DFT results

1. delta′-dititanium nitride (Ti2N) (I4_1/amd): DFT-r2SCAN volume at 300 K 12.68 Å³/atom, density at 300 K 4.79 g/cm³, static bulk modulus 190 GPa, bulk modulus at 0 K 186 GPa, bulk modulus at 300 K 184 GPa, heat capacity at constant pressure at 300 K 58.8 J/(mol K); vs experiment: volume 12.58 Å³/atom (diffraction); Ti2N (P42/mnm): density 4.91 g/cm³ (X-ray density)
2. L10 MnGa: DFT-r2SCAN volume at 300 K 14.36 Å³/atom, density at 300 K 7.21 g/cm³, static bulk modulus 99 GPa, bulk modulus at 0 K 96 GPa, bulk modulus at 300 K 91 GPa, heat capacity at constant pressure at 300 K 49.0 J/(mol K)
3. monoclinic ScGaO3 (C2/c): DFT-r2SCAN volume at 300 K 11.85 Å³/atom, density at 300 K 4.56 g/cm³, static bulk modulus 166 GPa, bulk modulus at 0 K 163 GPa, bulk modulus at 300 K 162 GPa, heat capacity at constant pressure at 300 K 93.5 J/(mol K)
4. orthorhombic NiTi2O5 (Cmcm): r2SCAN+U volume at 300 K 11.46 Å³/atom, density at 300 K 4.25 g/cm³, static bulk modulus 184 GPa, bulk modulus at 0 K 179 GPa, bulk modulus at 300 K 177 GPa, heat capacity at constant pressure at 300 K 152.0 J/(mol K)
5. tetragonal rutile tin(IV) oxide (SnO2): DFT-r2SCAN volume at 300 K 12.18 Å³/atom, density at 300 K 6.85 g/cm³, static bulk modulus 203 GPa, bulk modulus at 0 K 198 GPa, bulk modulus at 300 K 197 GPa, heat capacity at constant pressure at 300 K 55.8 J/(mol K); vs experiment: volume 11.92 Å³/atom (diffraction), density 6.992 g/cm³ (cassiterite, X-ray density), bulk modulus 218 GPa (cassiterite, isothermal), heat capacity 53.219 J/(mol K) (cassiterite, 298 K)
6. monoclinic YAl7N8 (Cm): DFT-r2SCAN volume at 300 K 11.38 Å³/atom, density at 300 K 3.56 g/cm³, static bulk modulus 188 GPa, bulk modulus at 0 K 183 GPa, bulk modulus at 300 K 182 GPa, heat capacity at constant pressure at 300 K 258 J/(mol K)
7. chalcopyrite zinc tin diphosphide (ZnSnP2) (I-42d): DFT-r2SCAN volume at 300 K 22.77 Å³/atom, density at 300 K 4.49 g/cm³, static bulk modulus 74 GPa, bulk modulus at 0 K 72 GPa, bulk modulus at 300 K 71 GPa, heat capacity at constant pressure at 300 K 90.0 J/(mol K); vs experiment: density 4.52 g/cm³ (chalcopyrite, 298 K, X-ray), bulk modulus 69.4 GPa (chalcopyrite, 298 K)
8. BaSr2O3 (P-3m1): DFT-r2SCAN volume at 300 K 18.74 Å³/atom, density at 300 K 5.32 g/cm³, static bulk modulus 86 GPa, bulk modulus at 0 K 84 GPa, bulk modulus at 300 K 82 GPa, heat capacity at constant pressure at 300 K 139.8 J/(mol K)
9. WCo7 (P-6m2): DFT-r2SCAN volume at 300 K 11.25 Å³/atom, static bulk modulus 228 GPa, electrons part of heat capacity 5.6 J/(mol K)
10. Ag2HgGeS4 (I-42m): DFT-r2SCAN volume at 300 K 23.30 Å³/atom, density at 300 K 5.50 g/cm³, static bulk modulus 61 GPa, bulk modulus at 0 K 60 GPa, bulk modulus at 300 K 59 GPa, heat capacity at constant pressure at 300 K 184.8 J/(mol K); vs experiment: Ag2HgGeS4 (orthorhombic): density 5.629 g/cm³ (X-ray density)
11. ilmenite-type NiMnO3 (R-3): r2SCAN+U volume at 300 K 9.58 Å³/atom, density at 300 K 5.60 g/cm³, static bulk modulus 205 GPa, bulk modulus at 0 K 198 GPa, bulk modulus at 300 K 196 GPa, heat capacity at constant pressure at 300 K 91.0 J/(mol K)
12. cubic MnCu7 (Fm-3m): DFT-r2SCAN volume at 300 K 12.09 Å³/atom, density at 300 K 8.58 g/cm³, static bulk modulus 148 GPa, bulk modulus at 0 K 145 GPa, bulk modulus at 300 K 139 GPa, heat capacity at constant pressure at 300 K 196.0 J/(mol K)
13. orthorhombic BaGa4O7 (Pmn2_1): DFT-r2SCAN volume at 300 K 14.40 Å³/atom, density at 300 K 5.08 g/cm³, static bulk modulus 41 GPa, bulk modulus at 0 K 40 GPa, bulk modulus at 300 K 39 GPa, heat capacity at constant pressure at 300 K 228 J/(mol K)
14. 1T-platinum ditelluride (PtTe2): r2SCAN+rVV10 volume at 300 K 25.27 Å³/atom, density at 300 K 9.86 g/cm³, static bulk modulus 45 GPa, heat capacity at constant pressure at 300 K 74.1 J/(mol K), specific heat at 300 K 0.164 J/(g K), electrons part of heat capacity 0.9 J/(mol K); vs experiment: volume 24.43 Å³/atom (diffraction), density 10.16 g/cm³ (moncheite), heat capacity 75.12 J/(mol K) (298.15 K, adiabatic calorimetry)